DFT results

Task: estimate the SevenNet-l3i5 (machine-learned potential) result for sodium indate in R-3m (ε_biax = +2.4% in the (0001) plane).
Answer: volume 13.4 Å³ per atom

Task: estimate the r²SCAN+rVV10 result for the rubidium gold fluoride Rb2AuF in I4/mcm.
Answer: volume 29.3 Å³ per atom

Q: What does GGA-PBE give for RhPSe in Pca21?
A: The volume is 16.7 Å³ per atom.

Experiment gives unstrained ZrB2 (P6/mmm) a volume of 10.18 Å³/atom (diffraction).
Task: estimate the MACE-MPA-0 (machine-learned potential) result for AlB2-type zirconium diboride (ε_biax = +1% in the (10-10) plane).
Answer: volume 10.6 Å³ per atom

Q: What does PBEsol+D3(BJ) give for Al2PSb in P-4m2 (-1.2% uniaxial strain along [110])?
A: The volume is 23.7 Å³ per atom.

In experiments on Li2O (Fm-3m) at ambient pressure, the volume is 8.18 Å³/atom (diffraction).
Q: What does PET-MAD-S 1.6 (machine-learned potential) give for alpha-lithia (at 9 gigapascals)?
A: The volume is 7.3 Å³ per atom.

Experimentally, MgS (Fm-3m) has a volume of 17.61 Å³/atom (diffraction).
Task: estimate the GGA-PBEsol result for B1 magnesium sulphide.
Answer: volume 17.4 Å³ per atom

Q: What does LAK give for SnSi5 in I-4m2 (-1.5% biaxial strain in the (001) plane)?
A: The volume is 22.3 Å³ per atom.

Task: estimate the r2SCAN meta-GGA result for the nickel iron tungsten nitride NiFe2WN4 in I-42m.
Answer: volume 11.2 Å³ per atom

Task: estimate the HSE06 hybrid DFT result for the sodium strontium phosphide NaSrP in P63/mmc.
Answer: volume 25.2 Å³ per atom

Q: What does GGA-PBEsol give for the niobium molybdenum nitride Nb2MoN3 in P-6m2?
A: The volume is 10.4 Å³ per atom.

As measured, unstrained Ti2N (P42/mnm) has a volume of 12.37 Å³/atom (diffraction).
Task: estimate the DFT-LDA result for ε-dititanium nitride (ε_biax = +3.6% in the (001) plane).
Answer: volume 12.5 Å³ per atom